Table 6. First ionisation energy of some elements
Element	IE (kJ/mol)
arsenic (As)	944
cesium (Cs)	376
francium (Fr)	393
phosphorus (P)	1012
europium (Eu)	547
cadmium (Cd)	868
hydrogen (H)	1312
lanthanum (La)	538
iodine (I)	1008
neodymium (Nd)	533